Calculated properties

DFT-LDA run on magnesium nickel phosphide (Mg₆Ni₁₆P₇) [No. 225], compare: mixture finished: calculated band gap in LDA = 0.00 eV
PET-MAD-S 1.6+D3(BJ) (machine-learned potential) run on aluminum nitride (AlN), biaxial ε_∥ = -0.75%, (0001) plane finished: volume = 10.2 Å³ per atom [experiment: unstrained AlN (P63mc): volume = 10.43 Å³/atom (diffraction)]
DFT (PBEsol) run on alpha-B [R-3m] finished: calculated smallest direct gap = 1.662 eV [experiment: B (amorphous): smallest direct gap = 1.38 eV (film, from spectral dependence of imaginary permittivity, optical constants)]
r2SCANh run on AsCl₅ [No. 59] finished: volume = 30.1 Å³ per atom
r2SCAN meta-GGA run on ordered Ba₀.₅Sr₀.₅S [No. 166] finished: density-of-states mass of the electrons = 1.08 mₑ, electron mass in the lightest direction = 0.44 mₑ, electron mass in the heaviest direction = 0.45 mₑ, electrons' distance to the next band at their edge = 3.26 eV, density-of-states mass of the holes = 1.76 mₑ, hole mass in the lightest direction = 0.96 mₑ
DFT (PBE) run on intermetallic La₄Pt₅Bi [No. 83], spin-paired calculation finished: density = 11.73 g/cm³, states at Fermi level = 0.50 per eV per atom
HSE06 hybrid DFT run on lithium hafnium nitride (LiHf₂N₃) [No. 12] finished: calculated band gap = 1.50 eV
DFT (PBEsol) run on intermetallic Hf₂TcIr [No. 225] finished: phonon-limited resistivity at 300 K along the best direction, with spin-orbit coupling = 8.49 μΩ cm, ratio of the highest to the lowest resistivity by direction, with spin-orbit coupling = 1, phonon-limited resistivity at 77 K by Ziman's formula, with spin-orbit coupling = 1.18 μΩ cm, rise of the phonon-limited resistivity with temperature at 300 K, with spin-orbit coupling = 0.368 % per K, Drude lifetime of the electrons at 300 K, with spin-orbit coupling = 54.7 fs, plasma energy in PBEsol, with spin-orbit coupling = 3.25 eV
LDA (VWN) run on Pd finished: calculated band gap = 0.00 eV [experiment: band gap = 0 eV (a metal, no gap)]
LAK run on ordered CoNiSi₀.₅Ge₁.₅ [No. 6], fixed Pd₂Ni₂SiGe₃ cell finished: density of states within about 0.2 eV of the Fermi level = 0.390 states/eV per atom
r2SCAN meta-GGA run on titanium niobium nitride (TiNbN₂) [No. 187] finished: lowest optical phonon at the zone centre (negative if imaginary) = 186.4 cm⁻¹, resistivity from phonons at 300 K (in the basal plane) = 55.72 μΩ cm, resistivity from phonons at 300 K (along c) = 115.7 μΩ cm, electron-phonon coupling constant λ = 0.787, electrons' mean free path at 300 K = 2.521 nm
r2SCAN meta-GGA run on ilmenite-type SnMgO₃ [No. 148] finished: electronic permittivity by r2SCAN = 3.57